Computed values

1. Zr6IrZn5 in Cmmm: DFT-r2SCAN bulk modulus K 126 GPa
2. GeScZn in P6$_{3}$/mmc: DFT-r2SCAN energy below which phonons contribute half of the electrical resistivity at 77 K 14 meV
3. KTi2Cl7 in P21/m: r2SCAN+U+rVV10 electron mass parallel to the c-axis 4.7 m0
4. K3Ni2PaO6 in C2/m: r2SCAN+U shifted to the HSE06 gap refractive index at 589 nm normal to the ab plane 1.85, index of refraction along b at a wavelength of 589 nm 1.94, a-axis refractive index at 589 nm 1.94
5. Nb$_{3}$RuS$_{6}$ in P6$_{3}$22, 99Ru nuclear gamma resonance (NGR) spectrum: DFT-r2SCAN Ru IS vs. Ru metal -0.65 mm/s, ruthenium nuclear quadrupole coupling e²Qq 0.29 mm/s, EFG tensor eigenvalue V$_{zz}$ for Ru 3.69 ×10²¹ V/m², η$_{Q}$(Ru) 0.00
6. C$_{4}$CuTi$_{8}$ in C2/m: DFT-r2SCAN cell volume per atom 13.2 Å³ per atom
7. HfO$_{6}$Se$_{2}$ in P2$_{1}$/c: DFT-r2SCAN highest lattice vibrational frequency 938 1/cm, mean phonon frequency 361 1/cm, Debye temperature from the mean phonon frequency 692 K, max. phononic bandgap width 170 1/cm, energy of zero-point lattice vibrations 67.1 meV per atom, gravimetric heat capacity at constant volume (298 K) 0.392 J/g·K
8. Pr2O2Se in P-3m1, (01-11) surface, ending in O over Pr: DFT-r2SCAN shift of the outer O atoms toward the vacuum, relative to the slab midplane -0.23 Å
9. rhombohedral FOSm: DFT-HSE06 (remark: 4f levels left out) calculated direct band gap 6.24 eV
10. InIrSr$_{2}$ in Amm2: DFT-r2SCAN unscreened Drude plasma frequency ħω_p 3.03 eV, minimum unscreened plasma energy over polarizations 2.10 eV, lowest-energy plasmon 6.31 eV, quasi-static Q$_{LSPR}$ (−ε$_{1}$/ε$_{2}$) at 633 nm 0.11, α$_{s}$ (opaque sample) 47 %, daylight transmission at 10 nm thickness 36 %
11. Mg2SnGeP4 in I-4, Sn on Ge's site, in the growth that favours it most: r2SCAN with HSE06 band edges charge-state 0 formation energy (E$_{F}$ at the VB maximum) 0.03 eV
12. C$_{3}$N$_{3}$TaTi$_{5}$ in P4mm: DFT (LDA) DOS near E$_{F}$ (about ±0.4 eV) 0.323 states/eV per atom
13. LaCoN3 in C2/m: DFT-r2SCAN bulk modulus K 82 GPa
14. F$_{6}$Rb$_{3}$V in C2/m: r2SCAN+U (remark: has imaginary modes) softest phonon mode frequency (negative if unstable) -30 1/cm, highest lattice vibrational frequency 557 1/cm, highest Γ-point LO phonon wavenumber 557 1/cm
15. BiScCr2O6 in R3: DFT-HSE06 calculated band-gap energy 3.70 eV
16. As$_{4}$Br$_{3}$ISe$_{4}$ in Cm: HSE06+D3(BJ) cell volume per atom 26.1 Å³ per atom
17. sanmartinite (O$_{4}$WZn): PET-MAD, Reuss's bound at 300 K, on a structure that the potential relaxed and DFT didn't bulk modulus K 138 GPa; vs measured: bulk modulus 145 GPa (wolframite, powder, high-pressure x-ray diffraction)
18. PtPdCo4 in F-43m: DFT-r2SCAN DOS near E$_{F}$ (about ±0.4 eV) 0.938 states/eV per atom, degree of spin polarisation around E$_{F}$ -71.48 %, maximum zone-centre phonon frequency ω$_{max}$ of the modelled cell 397.6 1/cm, largest local magnetic moment (spin contribution) 2.089 μ_B
19. Sb(0001) on Li2SiO3(100) (lithium metasilicate structure): r2SCAN+rVV10 (remark: this method failed a lab check: a work of adhesion's change between two substrates) work of separation W$_{sep}$ 0.24 J m-2, work of adhesion (capped at twice the metal surface energy) 0.24 J m-2, wetting angle 101 degrees
20. CoFeS$_{4}$ in P2/m: DFT-HSE06 calculated energy gap for one spin direction 2.45 eV
21. Cd$_{3}$Cs$_{2}$K$_{2}$O$_{5}$ in P$\bar{1}$: DFT-r2SCAN ⟨V$_{Bader}$⟩(Cs) 34.2 Å3, ⟨V$_{Bader}$⟩(K) 18.6 Å3, ⟨V$_{Bader}$⟩(Cd) 18.2 Å3, ⟨V$_{Bader}$⟩(O) 16.8 Å3
22. α-Bi2O3 in P21/c, +4.5% biaxial strain in the (001) plane, other dimensions held: DFT-HSE06 calculated band-gap energy 3.41 eV; vs measured: unstrained Bi2O3 (P21/c): band gap 2.8 eV (approximate)
23. AgErPb in P$\bar{6}$2m: DFT-r2SCAN phonon free energy F$_{ph}$(50 K) 15 meV per atom, phonon free energy F$_{ph}$(100 K) 6 meV per atom, phonon free energy F$_{ph}$(200 K) -27 meV per atom, phonon free energy F$_{ph}$(298 K) -72 meV per atom, phonon free energy F$_{ph}$(600 K) -254 meV per atom, phonon free energy F$_{ph}$(1000 K) -557 meV per atom
24. B$_{2}$K$_{3}$Nb$_{2}$O$_{12}$Os in Amm2: DFT-r2SCAN calculated density 4.56 g/cc, energy relative to competing phases 14 meV per atom, crystal binding energy relative to isolated atoms 5.91 eV atom⁻¹
25. As$_{8}$CdLa$_{4}$Zn in I$\bar{4}$2m, +1.5% axial strain in the [100] direction: DFT-r2SCAN DOS near E$_{F}$ (about ±0.4 eV) 0.248 states/eV per atom, strain energy 2.086 meV per atom, uniaxial stress σ (positive in tension) 1.778 GPa
26. O$_{6}$PbSnY$_{2}$ in R$\bar{3}$: DFT-PBEsol frequency of the lowest Γ-point optical mode (negative values denote imaginary frequencies) 65.03 1/cm, average electronic part of the relative permittivity 4.807, average lattice thermal conductivity at 300 K 3.362 W/m·K, basal-plane (⊥ c) lattice thermal conductivity at T = 300 K 3.417 W/m·K, direction-averaged lattice contribution to the thermal conductivity at 300 K with every element isotopically pure 3.368 W/m·K, zero-frequency electronic refractive index (directional average) 2.192
27. Br$_{5}$IRb$_{2}$Zr in I4mm: r2SCAN+rVV10 EFG tensor eigenvalue V$_{zz}$ for Rb -0.97 ×10²¹ V/m², η$_{Q}$(Rb) 0.06, Rb NQCC (absolute value) 3.12 MHz, Rb NQR frequency ν$_{NQR}$ (highest line) 1.56 MHz, EFG tensor eigenvalue V$_{zz}$ for Zr 2.50 ×10²¹ V/m², η$_{Q}$(Zr) 0.00
28. spinel CdIn$_{2}$Se$_{4}$: r2SCAN+rVV10 η$_{Q}$(Se) 0.00
29. As$_{4}$Mg$_{5}$Rb$_{2}$ in Cmcm, small electron polaron: r2SCAN+rVV10 (remark: no self-trapped carrier was found) self-trapping energy E$_{ST}$ 0.00 eV
30. Cl$_{3}$N$_{3}$Ti in P$\bar{1}$: r2SCAN+rVV10 highest lattice vibrational frequency 2232 1/cm, highest Γ-point LO phonon wavenumber 2232 1/cm, mean phonon frequency 394 1/cm, Debye temperature from the mean phonon frequency 755 K, max. phononic bandgap width 887 1/cm, energy of zero-point lattice vibrations 73.2 meV per atom
31. Ba$_{3}$Mn$_{2}$MoO$_{9}$ in P$\bar{3}$m1: r2SCAN+U EFG tensor eigenvalue V$_{zz}$ for Mn -0.29 ×10²¹ V/m², η$_{Q}$(Mn) 0.00, Mn NQCC (absolute value) 2.32 MHz, Mn NQR frequency ν$_{NQR}$ (highest line) 0.696 MHz, EFG tensor eigenvalue V$_{zz}$ for Mo 0.25 ×10²¹ V/m², η$_{Q}$(Mo) 0.00
32. CuAu-I ordered As$_{2}$GaIn in P$\bar{4}$m2, Be–vacancy complex (Be$_{Ga}$–V$_{Ga}$), long-range-ordered alloy: DFT-HSE06 (remark: Be_Ga–v_Ga(-1) can rearrange into a lower defect; Be_Ga–v_Ga can rearrange into a lower defect; v_Ga can rearrange into a lower defect) complex binding energy (positive = bound) for Be$_{Ga}$ (q = -1) + V$_{Ga}$ (q = -1) + h⁺ ⇌ (Be$_{Ga}$–V$_{Ga}$) (q = -1) 0.09 eV